Reported measurements

Task: give the experimental result for MnZrF6 (cubic, ordered ReO3 type, Fm-3m, Z = 4, X-ray powder diffraction).
Answer: cell volume 545.3 Å³, or 17.04 Å³ per atom

Task: give the experimental result for TiC (Fm-3m, 8 atoms per cell).
Answer: cell volume 80.62 Å³, or 10.08 Å³ per atom